First-principles data

HSE06@PBE predicts that Al2MgO6Zr (I-42m) (at a pressure of 5 GPa) has a calculated E_g of 4.64 eV.
DFT-r2SCAN predicts that Heusler LiAg2In (Fm-3m) has a calculated E_g of 0.00 eV.
DFT-PBE gives As2Ga3P (P3m1) ((0001) in-plane biaxial strain of +1%) a calculated E_g of 0.44 eV.
DFT-HSE06 gives AgCaTe3Y (R3m) a calculated E_g of 1.50 eV.
DFT-HSE06 predicts that BeI12Zr6 (R-3) has a calculated E_g of 1.39 eV.
DFT-PBEsol predicts that cubic BAs (F-43m) (at 7.5 GPa) has a calculated E_g of 1.03 eV. Experimentally, BAs (zincblende, F-43m) at ambient pressure has a band gap of 1.82 eV.
an optimally tuned hybrid with spin-orbit coupling predicts that CaCl3Cs (R-3c) has a calculated E_g of 9.04 eV.
DFT-HSE06 predicts that Ag2Se4SiSr (I-42m) has a calculated E_g of 0.95 eV.
vdW-DF-cx gives chalcopyrite MgN2Si (+0.8% uniaxial deformation along [001]) a calculated E_g of 3.39 eV. In the lab, unstrained MgN2Si (Pna21) shows a band gap of 5.6 eV (X-ray emission and absorption).
DFT-r2SCAN predicts that Cs2F6RhTl (Fm-3m) has a calculated E_g of 2.53 eV.
r2SCAN+rVV10 predicts that hexagonal BiNa3 (P63/mmc) has a calculated E_g of 0.28 eV. When BiNa3 (monolayer (single triple layer), (001) oriented, P63/mmc) is measured, the band gap is 0.44 eV (monolayer, film, 5 K, scanning tunnelling spectroscopy).
DFT-HSE06 predicts that LiO4Tl2V (I-4) has a calculated E_g of 3.61 eV.
DFT-PBEsol predicts that HN2Ti3 (R3m) has a calculated E_g of 0.00 eV.
evGW0 predicts that Al2As2Sr (R-3m) has a calculated E_g of 1.00 eV.
HSE06@PBE predicts that zinc-blende AlAs (F-43m) (-1.6% biaxial strain in the (110) plane) has a calculated E_g of 1.87 eV. Experimentally, unstrained AlAs (cubic, F-43m) has a band gap of 2.16 eV (indirect).
HSE06@PBE predicts that Cd2STe (P-4m2) ((001)-plane biaxial strain: +1.5%, cell clamped out of plane) has a calculated E_g of 1.20 eV.